The element rhenium has an ionization energy of 7.83 eV. In the gas phase, samarium has an ionization energy of 5.64 eV as a free atom. Indium's ionization energy is 5.79 eV. The ionization energy of iodine is 10.45 eV.